Computed values

[DFT (PBEsol)] NiO9Sb2Sr3 in P-3m1: volume per atom = 12.6 Å3/atom
[MS1] chalcopyrite MgSiP2 in I-42d, on the lattice of CdSiP2: calculated lowest direct bandgap = 2.075 eV; vs experiment: unstrained MgSiP2 (chalcopyrite, I-42d): band gap 2.34 eV (UV-vis-NIR transmittance)
[r2SCAN meta-GGA] AuCuInY in F-43m: K0 = 99 GPa
[HSE06 hybrid DFT] Cu2GaMnSe4 in I-42m: calculated band gap in one spin channel = 2.38 eV
[r2SCAN with HSE06 band edges] Si(001)/Ni interface: barrier height ΦBn = 0.53 eV, barrier height ΦBp = 0.59 eV; vs experiment: Ni on Si: Schottky barrier for electrons 0.66 eV (single crystal, (100) face, n-type, I-V), Schottky barrier for holes 0.51 eV (p-type, etched surface)
[r2SCAN meta-GGA] Au5La2Si3 in Ibam: L* (CIELAB colour) = 76, CIELAB a* = -2, b* value = 6, C* value in CIELAB color space = 7
[r2SCAN+U+rVV10] F2NiPd in R-3m: 400–700 nm absorption cross section per volume of a sphere in water in the small-particle limit = 47 μm²/μm³, 700–1350 nm absorption cross section per volume of a sphere in water in the small-particle limit = 9.1 μm²/μm³
[r2SCAN meta-GGA] CeRhPbH2 in P63/mmc: unscreened free-carrier plasma energy ħω_p = 3.21 eV, lowest unscreened intraband plasma energy over electric-field directions = 2.71 eV, energy of the lowest-lying plasmon = 13.11 eV, solar absorptance of an opaque sample = 54 %, fraction of daylight transmitted by a 10-nm-thick film = 47 %, width of the photon-energy range with hyperbolic dispersion = 0.00 eV
[r2SCAN+rVV10] Ag5AuTe4 in C2/m: ΔHf = -0.01 eV atom⁻¹
[DFT (PBEsol)] zinc-blende Si0.5Ge0.5, [001] axis strained uniaxially by +2.4%: lowest Γ-point phonon frequency excluding acoustic modes (imaginary reported as negative) = 403.8 cm-1
[r2SCAN meta-GGA] Ga8Ni3Y3 in C2/m: Ga 4p orbital occupancy per atom = 2.2, centroid of the occupied Ga 4p PDOS (EF = 0) = -3.43 eV
[r2SCAN meta-GGA] CoLa2Si3 in Fmmm: mean Bader charge on lanthanum atoms = 1.49 e, mean Bader charge on cobalt atoms = -0.66 e, mean Bader charge on silicon atoms = -0.77 e